DFT results

[r2SCAN with spin–orbit coupling] MnFe4Pd15 (space group P4/mmm): spin magnetisation = 0.92 T
[DFT-PBEsol] In5AlAs2Sb4 (space group Pm), Pb substituting for In (site 1 of 5), 1 in 10: substitution energy = 0.87 eV
[r2SCAN with spin–orbit coupling] cubic cesium cadmium chloride, electrons in the conduction band: Seebeck coefficient at 600 K (doping 1e+18 per cm³) = -418 μV/K, Seebeck coefficient at 600 K (doping 1e+19 per cm³) = -226 μV/K, Seebeck coefficient at 600 K (doping 1e+20 per cm³) = -77 μV/K
[r2SCAN+rVV10] Cu2BeSnTe4 (space group #82): electron effective mass = 0.22 electron masses
[DFT (r2SCAN)] NiCu3 (space group C2/m): reflectance (450 nm) = 59 %, reflectance (550 nm) = 63 %, reflectance (633 nm) = 66 %, reflectance (650 nm) = 66 %
[r2SCAN+rVV10 shifted to the HSE06 gap] RbNa2YCl6 (space group #146): refractive index at long wavelengths = 1.62, electronic permittivity = 2.64, refractive index at 589 nm = 1.65, birefringence at long wavelengths = 0.000, birefringence at 589 nm = 0.001, Abbe number = 45
[DFT (LDA)] Bi2Te3-type indium(III) telluride, at a pressure of 2 GPa: density of states within about 0.2 eV of the Fermi level = 0.287 states/eV per atom
[DFT (r2SCAN)] MgY2ZrO6 (space group #14), neutral O monovacancy (site 3 of 3), 40-atom supercell: mean outward shift of the defect site's first shell of neighbours = 0.026 Å, largest shift of a host atom = 0.104 Å
[DFT (r2SCAN)] CsRbPtF6 (space group #163): formation energy = -2.34 eV per atom
[r2SCANh, of the electrons alone, at long wavelengths] GeNb2O6 (space group Cc): birefringence = 0.169, refractive index = 2.340
[DFT (r2SCAN)] SrAl2O4 (strontium aluminate) (space group #5): electron Frohlich coupling = 3.22, electron polaron binding = 158 meV, electron polaron mass = 0.87 m_e, mean longitudinal polar phonon = 47 meV
[DFT (r2SCAN)] CaAu5 on GaN(000-1): interface energy = 0.63 J/m²
[r2SCAN+rVV10] Rb2Sc2ZrS6 (space group #12): distance to the next valence band = 0.00 eV
[hybrid DFT (HSE06)] Si2ON2 (space group Cmc21), In on Si's site (remark: further charges may be stable): zero phonon line (electron capture at charge 0) = 5.77 eV, relaxation energy (electron capture at charge 0) = 1.11 eV, mean phonon energy (electron capture at charge 0) = 89 meV, lower bound on the Huang Rhys factor (electron capture at charge 0) = 12.6, classical barrier to nonradiative capture (electron capture at charge 0) = 4.86 eV, emission peak if radiative (electron capture at charge 0) = 4.65 eV
[DFT (r2SCAN)] BaLa2GeN4 (space group #63) (remark: has imaginary modes): most imaginary phonon frequency = -51 cm-1, highest phonon frequency = 759 cm-1, highest longitudinal phonon frequency at gamma = 759 cm-1
[DFT (r2SCAN)] NbRu3Ni2Al4 (space group #38), (010) face, thickness t = 8.4 Å: mean distance to the nearest neighbour = 2.521 Å, distance between the film's outermost nuclei = 6.451 Å, shortest distance between two atoms = 2.459 Å
[DFT (r2SCAN)] Li2SiTe3 (space group #44) (remark: doubtful: the cell is unstable against strain in DFT): shear modulus (Hill average) = 8.45 GPa, Young's modulus (Hill average) = 22.85 GPa, Poisson's ratio (Hill average) = 0.351, longitudinal speed of sound in a polycrystal = 3.045 km/s, transverse speed of sound in a polycrystal = 1.458 km/s, elastic Debye temperature = 157.9 K
[DFT (r2SCAN)] Ba2PdSi3 (space group #69): absorption of a small sphere in water (400 to 700 nm) = 15 μm²/μm³, absorption of a small sphere in water (700 to 1350 nm) = 8.8 μm²/μm³
[DFT (r2SCAN)] La2IrPd3Al4 (space group #115): shear modulus = 25.7 GPa, Young's modulus = 71.6 GPa, Poisson ratio = 0.39, density = 7.66 g/cm³, hydrostatic bulk modulus = 110 GPa, universal anisotropy index = 1.3
[r2SCAN+rVV10] Ta-terminated TaN (0001) (tungsten carbide structure)–Ru (0001) interface: work of separation = 6.11 J/m², work of adhesion (at most twice the metal's surface energy) = 6.11 J/m², contact angle = 28 degrees, spacing = 2.34 Å
[DFT (LDA)] MgCdZn4O6 (space group #143), +3% biaxial strain parallel to (0001): computed smallest direct gap = 0.883 eV
[DFT (r2SCAN)] CoNi3Si8 (space group #221), (100) face, terminated by 4 Si over CoNi and, on the other side, terminated by 2 Ni over 4 Si: mean surface energy = 2.02 J/m², mean tensile surface stress averaged over directions = 1.4 N/m
[PET-OMat-S (machine-learned potential)] SrO2 (space group Pnma): volume = 17.7 Å³ per atom; vs measured: SrO2 (I4/mmm): volume = 13.76 Å³/atom (diffraction)
[RPBE] MnP-type IrSi (space group Pnma), (011) surface: adsorption energy of whole CO2 in RPBE = -0.29 eV
[r2SCAN with HSE06 band edges] InGa3N4 (space group #8), In monovacancy, equilibrated with the crystal's decomposition phases (remark: further charges may be stable): formation energy with Fermi level in mid gap = 5.80 eV
[DFT (r2SCAN)] Hf3Pd2Si3 (space group #63): colour CIELAB (L*) = 75, colour CIELAB (a*) = 3, colour CIELAB (b*) = 1, colour CIELAB (C*) = 3
[r2SCAN+U] h-lithium manganese borate: bulk modulus = 103 GPa
[DFT (r2SCAN)] Y5Pd2Pt (space group #140): mean Bader charge (Y) = 1.43 e, mean Bader charge (Pd) = -2.03 e, mean Bader charge (Pt) = -3.07 e
[r2SCAN+rVV10] LaScO3 (100)/Al (110) junction (remark: this method missed its lab check): electronic permittivity of the film along the normal = 4.65
[DFT (r2SCAN)] TlAl(SO4)2 (thallium aluminum sulfate) (space group #164): energy above hull = 36 meV/atom, cohesive energy = 4.68 eV/atom, density = 4.06 g/cm³, formation energy with spin-orbit coupling = -1.806 eV/atom
[r2SCAN+rVV10] Rb2GaAs2 (space group P21/c): energy above hull = 0.0 meV/atom, cohesive energy = 2.77 eV/atom, density = 3.86 g/cm³
[PBEsol+SOC] RuPdSi2 (space group Fm-3m): volume = 13.1 Å³ per atom